In experiments on YAlO3 (orthorhombic distorted perovskite (Pbnm), Pnma), the electronic permittivity is 3.625 (single crystal, along b, 300 K, spectroscopic ellipsometry). In experiments on YAlO3 (perovskite), the refractive index is 1.94 (emission peak 347 nm). At the r²SCAN+D3(BJ) level, YAlO3 in Imma shows a lowest zone-center optical phonon frequency (negative if imaginary) of 102.1 1/cm, an average ε$_∞$ of 3.937 and an isotropically averaged refractive index n(λ → ∞) of 1.984.
At the DFT (PBEsol) level, HfPdAgAl in F$\bar{4}$3m, No. 216 shows a lowest zone-center optical phonon frequency (negative if imaginary) of 99.65 1/cm.
At the PET-OMat-S (machine-learned potential) level, Lu2Ti2O7 in C2/m (+1.5% uniaxial strain along [001]) shows a lowest zone-center optical phonon frequency (negative if imaginary) of 102.0 1/cm.
According to r2SCAN meta-GGA, WMoSi$_3$C$_5$ in R3m, No. 160 has a lowest zone-center optical phonon frequency (negative if imaginary) of 64.04 1/cm.
According to r2SCAN meta-GGA, orthorhombic tridymite (silicon(IV) oxide) in C222$_1$, No. 20 (+1% (001) biaxial strain) has a lowest zone-center optical phonon frequency (negative if imaginary) of 49.88 1/cm.
At the r2SCAN meta-GGA level, KCuCl2 in I-42d (+0.75% biaxial strain in the (001) plane) shows a lowest zone-center optical phonon frequency (negative if imaginary) of 47.05 1/cm, an average ε$_∞$ of 3.134 and an isotropically averaged refractive index n(λ → ∞) of 1.770.
At the DFT (PBEsol) level, W2NbAl in P42/mmc shows a lowest zone-center optical phonon frequency (negative if imaginary) of 119.7 1/cm, a phonon-limited in-plane resistivity ρ$_{ab}$ at 300 K of 62.00 μΩ·cm, a c-axis ρ$_e$-ph at 300 K of 40.10 μΩ·cm, a λ$_{ep}$ of 0.377 and an electronic mean free path ℓ at 300 K of 5.551 nm.
According to PET-OMAD-S (machine-learned potential), Mo$_3$AlGa$_2$Sb$_3$ in Fmm2, No. 42 has a lowest zone-center optical phonon frequency (negative if imaginary) of 104.4 1/cm.
At the DFT-LDA level, A7 elemental antimony (+0.5% (11$\bar{2}$0) biaxial strain) shows a lowest zone-center optical phonon frequency (negative if imaginary) of 102.1 1/cm.
At the HSE06 hybrid DFT level, BaCa$_4$Cd in P4/mmm, No. 123 shows a lowest zone-center optical phonon frequency (negative if imaginary) of 40.18 1/cm.
According to r2SCAN meta-GGA, Al$_4$SiGe$_3$P$_4$ in Cm, No. 8 has a lowest zone-center optical phonon frequency (negative if imaginary) of 73.45 1/cm.
At the r2SCAN meta-GGA level, PbGeSTe in Cm shows a lowest zone-center optical phonon frequency (negative if imaginary) of -46.76 1/cm.
At the DFT-LDA level, GaBNAs in P$\bar{6}$m2, No. 187 shows a lowest zone-center optical phonon frequency (negative if imaginary) of -66.41 1/cm.
According to DFT (PBEsol), V5Ga in Cmmm has a lowest zone-center optical phonon frequency (negative if imaginary) of 132.6 1/cm.
At the MACE-MPA-0+D3(BJ) (machine-learned potential) level, cinnabar-type mercury(II) selenide (-1.5% (11$\bar{2}$0) biaxial strain) shows a lowest zone-center optical phonon frequency (negative if imaginary) of 28.56 1/cm.
According to MACE-MPA-0 (machine-learned potential), CuAl2-type iron digermanide (3 GPa) has a lowest zone-center optical phonon frequency (negative if imaginary) of 122.1 1/cm.
At the r2SCAN meta-GGA level, GaInAsSb in P3m1 shows a lowest zone-center optical phonon frequency (negative if imaginary) of 27.46 1/cm.
According to HSE12, potassium orthotungstate in I$\bar{4}$2m, No. 121 has a lowest zone-center optical phonon frequency (negative if imaginary) of 75.80 1/cm.
At the PET-OMat-S (machine-learned potential) level, Nb$_3$CrC$_4$ in Pm$\bar{3}$m, No. 221 (+2% equibiaxial strain in (001), other strain components zero) shows a lowest zone-center optical phonon frequency (negative if imaginary) of 66.92 1/cm.
At the DFT (PBEsol) level, Sc$_2$AlF$_9$ in P$\bar{3}$m1, No. 164 (-2.4% (0001) biaxial strain) shows a lowest zone-center optical phonon frequency (negative if imaginary) of -34.60 1/cm, an average ε$_∞$ of 2.164, an isotropically averaged refractive index n(λ → ∞) of 1.471 and a signed birefringence (n$_ε$ − n$_ω$) of 0.022.
At the rev-vdW-DF2 level, BaTl$_2$Se$_4$ in Cccm, No. 66 shows a lowest zone-center optical phonon frequency (negative if imaginary) of 27.91 1/cm.
According to r2SCAN meta-GGA, Ta$_5$Pd$_2$ in I4/mmm, No. 139 (+0.8% (001) biaxial strain) has a lowest zone-center optical phonon frequency (negative if imaginary) of 66.67 1/cm.
At the DFT (PBEsol) level, Au$_3$PSe$_4$ in I$\bar{4}$2m, No. 121 shows a lowest zone-center optical phonon frequency (negative if imaginary) of -25.13 1/cm.
According to SOGGA, Ca$_6$Mg$_2$N in Fm$\bar{3}$m, No. 225 has a lowest zone-center optical phonon frequency (negative if imaginary) of 52.07 1/cm.